Computed values

| compound | symmetry | method | fundamental gap from vertex-corrected quasiparticle self-consistent GW [eV] | lowest direct QP bandgap (QSGW incl. vertex correction) [eV] | measured |
|---|---|---|---|---|---|
| Al2GeTe | I-42d | QSGW with the vertex | 1.90 | 1.90 | - |
| ZnAlSbTe | R3m | QSGW with the vertex | 2.40 | 2.40 | - |
| β-TaON | P21/c | QSGW with the vertex | 3.47 | 3.72 | band gap 2.5 eV, smallest direct gap 2.67 eV (powder, optical) |
| 1T-ZrSe2 | - | QSGW with the vertex | 1.22 | 1.99 | band gap 1.1 eV (1T), smallest direct gap 1.61 eV |